Calculated properties

Q: What does HSE give for Li₂V₁₈O₃₉ (C2/m, No. 12)?
A: The computed band gap is 0.00 eV.

Task: estimate the r2SCAN+rVV10 result for K₅BaNbP₄ (Cc, No. 9).
Answer: E above hull 0.0 meV per atom, cohesive energy (E_coh) 3.30 eV/atom and theoretical density 2.60 g/cm³

Q: What does r²SCAN give for ZrNb₂C₃ (C2/m, No. 12)?
A: The mean atomic volume is 11.8 Å^3/atom.

Q: What does r²SCAN give for Ni₆GeAs (P4/mmm, No. 123)?
A: The σ_abs/V for a small spherical nanoparticle in water at λ = 400–700 nm is 17 μm²/μm³ and the σ_abs/V for a small spherical nanoparticle in water at λ = 700–1350 nm is 2.1 μm²/μm³.

Task: estimate the r²SCAN result for ZnGa₃As₄ (I-42m, No. 121).
Answer: real part of the dielectric constant at a wavelength of 633 nm 5.0 and imaginary part of the dielectric function at 633 nm 1.6

Task: estimate the r²SCAN result for Ca₂MgAg₃ (P6₃/mmc, No. 194).
Answer: electric field gradient V_zz at Ca 0.54 ×10²¹ V/m², quadrupole asymmetry parameter for calcium 0.00, abs(C_Q) for Ca 0.534 MHz, maximum calcium nuclear quadrupole resonance (NQR) frequency 0.115 MHz, electric field gradient V_zz at Mg -0.39 ×10²¹ V/m² and quadrupole asymmetry parameter for magnesium 0.00

Task: estimate the r²SCAN result for TaSi2 (I4/mmm).
Answer: reflectivity (450 nm) 44 %, reflectivity (550 nm) 47 %, reflectivity (633 nm) 48 % and reflectivity (650 nm) 47 %

Q: What does r2SCAN shifted to the HSE06 gap give for AuGeP (C2, No. 5)?
A: The computed E_onset − E_g is 0.51 eV, the direct absorption onset at α = 10 μm⁻¹ is 1.29 eV, the absorption coefficient at 589 nm from direct transitions is 40 per μm and the theoretical maximum power conversion efficiency of a 0.5 μm thick solar cell from direct absorption is 13.8 %.

Q: What does rev-vdW-DF2 give for ordered WGe₀.₅Sn₁.₅ (Cm, No. 8) (+4.5% shear strain between [010] and [001])?
A: The density of states within about 0.2 eV of the Fermi energy is 0.299 states/eV per atom.

Task: estimate the r2SCAN+rVV10 result for In₂TeS₂ (I4₁md, No. 109).
Answer: Pugh ratio (K/G) 1.54, longitudinal speed of sound 2.89 km/s, transverse elastic wave velocity v_t 1.71 km/s, v_m 1.89 km/s, Debye temperature (Θ_D) 179 K and amorphous limit of the lattice thermal conductivity 0.36 W/m·K

In experiments on SnSb2Te4 (R-3m), the formation enthalpy is -143.6 kJ/mol (powder, 298 K, EMF of concentration cells).
Q: What does r2SCAN+rVV10 give for SnSb₂Te₄ (R-3m, No. 166)?
A: The formation energy per atom is -0.18 eV/atom.

Task: estimate the r²SCAN result for YPd₂Au₅ (Pbam, No. 55).
Answer: N(E_F) 0.26 per eV per atom

Q: What does r2SCAN with HSE06 band edges give for Sn substituting for Bi in Bi₂ZnZrO₆ (R3, No. 146) (site 3a at 0 0 0.5, in the growth that favours it most)?
A: The formation energy with the Fermi level at midgap is 1.15 eV.

Q: What does r²SCAN give for K2CdTl3 (Cm)?
A: The ε_2^inter(3 eV) is 10 and the ε_2^inter(5 eV) is 2.2.

Q: What does r²SCAN give for RbLiCrO₄ (P31c, No. 159)?
A: The longitudinal e_max is 0.23 C/m², the longitudinal d_max is 6.5 pC/N, the maximum shear piezoelectric coefficient d is 11.9 pC/N, the absolute value of the hydrostatic piezoelectric charge coefficient is 2.5 pC/N, the longitudinal g_max is 125 mV m/N and the maximum thickness-mode electromechanical coupling coefficient k_t² is 1.5 %.

Task: estimate the r²SCAN result for BaPdGe (P2₁3, No. 198).
Answer: bare conduction-electron plasma energy E_p 2.14 eV, lowest plasmon energy 9.93 eV, fraction of incident sunlight absorbed by an opaque specimen 50 %, visible light transmittance of a 10 nm film 26 % and average imaginary part of the interband relative permittivity (800–2500 nm) 26